DFT results

Ba2NF in I41/amd | HSE06 | calculated bandgap energy: 1.16 eV
MgCdS$_2$ in P3m1, No. 156, +3% uniaxial deformation along [0001] | GW (G0W0 from PBE) | calculated bandgap energy: 3.05 eV
Hg3PCl3 in P-3m1 | HSE06 | calculated bandgap energy: 2.60 eV
Mn$_8$CoGa in Pc, No. 7 | r²SCAN | calculated bandgap energy: 0.00 eV
KLuSe$_2$ in R-3m, No. 166 | G0W0 with spin-orbit coupling | calculated bandgap energy: 3.39 eV
Nd$_{14}$Ti$_{15}$O$_{39}$S$_{12}$ in Cmm2, No. 35 | r²SCAN (remark: 4f levels left out) | calculated bandgap energy: 1.05 eV
α-SnS in Pnma, No. 62 | HSE06 with spin-orbit coupling | calculated bandgap energy: 1.10 eV [experiment: band gap = 1.05 eV (alpha-SnS, orthorhombic Pnma)]
ZnSiN$_2$ in P3m1, No. 156 | LDA | calculated bandgap energy: 0.85 eV